Compound & Symmetry & System & experimental value & Functional & Remark & Result \\
\hline
film of cubic SrHg(100) on cubic NaCl(100) & - & - & - & r2SCAN+rVV10 & - & shortest distance across 3.06 Å; interface dipole 1.41 eV \\
HfTiRh2Si2 & Pmn21 & - & - & vdW-DF-cx & - & volume 14.9 Å³/atom \\
Tl2GeTe3O12 & R-3m & - & - & DFT (r2SCAN) & - & electron effective mass 0.42 m_e \\
rhombohedral bismuth selenide & R-3m & - & formation enthalpy -139.6 kJ/mol (powder, 298 K, EMF of concentration cells) & B3LYP & it relaxed far from the starting structure & formation energy -0.36 eV/atom \\
ordered GeSe0.8S0.2 & C2/m & - & - & r2SCAN+rVV10 & - & volume 23.3 Å³/atom \\
Ca5Ge2N6 & C2/c & - & - & DFT (r2SCAN) & - & energy above hull 14 meV/atom; cohesive energy 4.53 eV/atom; density 3.65 g/cm³ \\
Fm-3m LaH2(111) on Pna21 BeSiN2(010) & - & - & - & r2SCAN+rVV10 & - & shortest distance across 1.56 Å; interface dipole -1.55 eV \\
Ba3GdFe2O9 (barium gadolinium iron oxide) & P3m1 & - & - & r2SCAN+U & - & electron density of states mass 5.5 m_e; effective density of conduction states at 300 K 3.3e+20 per cm³; distance to the next conduction band of its spin 0.04 eV; distance to the conduction bottom of the other spin 0.20 eV; hole mass 2.7 m_e; hole density of states mass 5.6 m_e \\
intermetallic K2Pt & P63/mmc & - & - & r2SCAN+rVV10 & - & magnetic moment 0.00 μB/atom \\
Mg3Te2Se & Cc & 300 K & - & r2SCAN+rVV10 & - & frequency below which heat is carried in 100 nm grains (50%) 48 cm-1; frequency below which heat is carried in 100 nm grains (90%) 91 cm-1 \\
C8H8B2F4 & P21/c & - & - & hybrid DFT (HSE06) & - & calculated least direct gap 3.90 eV; calculated band gap with spin-orbit coupling 3.90 eV \\
AgNb2Se4 (silver niobium selenide) & P3m1 & - & - & r2SCAN+rVV10 & - & bulk modulus 57 GPa \\
intermetallic Ca3Ag3Au & R-3 & - & - & DFT (r2SCAN) & - & resistivity times mean free path along worst axis 22.6 ×10⁻¹⁶ Ω m² \\
Fe3Pd & Fm-3m & - & - & DFT (r2SCAN) & - & site moments (Pd) 0.52 μB \\
Mn3Ni4Al & I4/mmm & - & - & r2SCAN + spin-orbit coupling & - & orbital moments (spins along c, Ni) 0.042 μB; orbital moments (spins along a, Ni) 0.035 μB \\
BiMo2O7 (bismuth molybdenum oxide) & P-1 & - & - & r2SCAN+rVV10 & - & formation energy -1.96 eV/atom \\
Au3ScO6 & P-1 & - & - & r2SCAN + spin-orbit coupling & The undoped crystal's own electrons and holes change the coefficient by 10 μV/K or more up to 10¹⁸ per cm³ at 900 K, and the second set's often at heavier doping and lower temperature too. Those values hang on the gap, and on giving electrons and holes the same relaxation time. r2SCAN usually makes a gap too narrow. HSE06 gives these bands a gap of 2.52 eV & undoped Seebeck coefficient (best conducting, 600 K) -457 μV/K; undoped Seebeck coefficient (best conducting, 900 K) -349 μV/K; undoped Seebeck coefficient (second, 600 K) 224 μV/K; undoped Seebeck coefficient (second, 900 K) 108 μV/K; undoped Seebeck coefficient (third, 600 K) 840 μV/K; undoped Seebeck coefficient (third, 900 K) 566 μV/K \\
orthorhombic Hf3AlN(001) on hexagonal GaN(11-20) & - & - & - & r2SCAN+rVV10 with HSE06 band edges & this method failed a lab check: a barrier's change between two metals on one substrate & electron barrier 0.596 eV; hole barrier 2.60 eV \\
U3TiGe5 (uranium titanium germanide) & P63/mcm & (11-20) surface plane & - & DFT (r2SCAN) & - & surface energy 1.37 J/m2 \\
Sc4SbAs2Se & P2/m & - & - & DFT (r2SCAN) & - & volume 21.7 Å³/atom \\
ScRh3B (scandium rhodium boride) & Pm-3m & - & - & DFT (r2SCAN) & - & highest phonon energy 87 meV \\
CaSnIrO6 (calcium tin iridium oxide) & P-31c & - & - & DFT (r2SCAN) & - & Curie Weiss temperature -321 K \\
Ni2TiSi (nickel titanium silicide) & P63/mmc & - & - & DFT (r2SCAN) & - & absorption of a small sphere in water (400 to 700 nm) 8.7 μm²/μm³; absorption of a small sphere in water (700 to 1350 nm) 4.4 μm²/μm³ \\
NiSnF6 (nickel tin fluoride) & C2/m & - & - & r2SCAN+U & - & distance to the next valence band of its spin 0.00 eV \\